Simulation summary

PtPdGeSi (Pmn2₁), (1 0 0) slab, 3.6 Å thick film / LDA / DOS within ~0.2 eV of E_F: 0.600 states/eV per atom
Li₁₃Ga₅ (P-3m1) / PBE / net spin moment: 0.0 μ_B/atom
FeRhAs4 (P2/m) / r²SCAN / density: 7.77 g/cm3 / energy relative to competing phases: 31 meV per atom / cohesive energy: 3.93 eV per atom / DOS(E_F): 0.28 per eV per atom
ordered In₀.₅Ga₀.₅N (R3m) / SCAN / calculated E_g^dir: 0.479 eV; vs measured: In0.5Ga0.5N (alloy, wurtzite, P63mc): band gap = 1.75 eV (film, 295 K, optical absorption)
L21 HfCu₂Al / PBEsol / unit-cell parameter a: 6.134 Å / density: 9.572 g/cm3 / mean distance to the closest neighbouring atom: 2.656 Å; vs measured: a = 6.172 Å
LaBe₂Si₂ (I4/mmm) / r²SCAN / volume: 16 Å3/atom
Cs2LiVO4 (I-4) / HSE06 / calculated direct band gap: 5.39 eV
CoNiGe (P63/mmc), double counting: fixed, kelvin: 600 / PBEsol+DMFT at 600 K with a fixed double counting / spectral weight on magnetic ions normalised to the total at the poorer edge of the DMFT energy gap, assigned 0 if there is no gap or a broad band sets it: 0.0 % / mean persistent Co moment (DMFT): 0.5 Bohr magnetons
Li₄Re₄O₇SF₁₆ (Pm), gap: HSE06, wavelength: 589, thickness: 500 / r2SCAN with independent particles and HSE06's gap / spread in the absorption edge across light polarizations: 0.23 eV / linear absorption coefficient at a wavelength of 589 nm: 0.00 per μm / maximum theoretical power conversion efficiency (PCE) of a solar absorber layer 500 nm thick: 4.2 % / high-frequency dielectric constant ε_∞ in the independent-particle approximation: 3.58 / Abbe no.: 13.8
Hf₃InC (Pm-3m) / r²SCAN / net spin moment: 0.0 μ_B/atom
BaAgO₂ (P4/mmm), wavelength: 633, thickness: 200 / PBEsol / lowest plasma energy ħω_p over all polarisations: 0.45 eV / median-to-maximum ratio of the plasma frequencies along the three principal axes: 1 / width of the transparency window above the lowest plasmon: 0.00 eV / reflectance R at λ = 633 nm: 36 % / −ε_1/ε_2 at 633 nm: 0.00 / lightness in CIE L*a*b* colour space: 54
Po(SeO3)2 (P-3) / r2SCAN+rVV10 / formation enthalpy: -0.9 eV per atom
VNb₂CN₂ (P-6m2) / PBE / formation enthalpy: -0.8 eV per atom
tungstic oxide (P4/nmm) / PBEsol / minimum optical phonon frequency ω_min at the Γ point (imaginary modes negative): -157.1 cm-1
Pb2O(SO4) (C2/m) / HSE06 / calculated energy band gap: 4.3 eV
Li₂MgIn (Fm-3m) / r2SCAN, from the optical spectrum / Drude plasma energy ħω_p: 6.72 eV